Calculated properties

[DFT-PBEsol] Al1 As2 N1 Sb2 (I-4m2), on the lattice of In2AlNAs2: DOS within ~0.2 eV of E_F = 0.346 states/eV per atom
[DFT-PBEsol] face-centered cubic Li, +2.4% biaxial strain in the (110) plane: DOS within ~0.2 eV of E_F = 0.491 states/eV per atom, mean Fermi speed = 8.054 10⁵ m/s, orientationally averaged unscreened plasma frequency = 6.582 eV, ⟨ρλ⟩ (orientational average) = 9.669 10⁻¹⁶ Ω m², avg. in-plane stress (+ = tension) = 0.519 GPa [expt.: unstrained Li (Im-3m): plasma energy 6.4 eV (Drude fit to optical data)]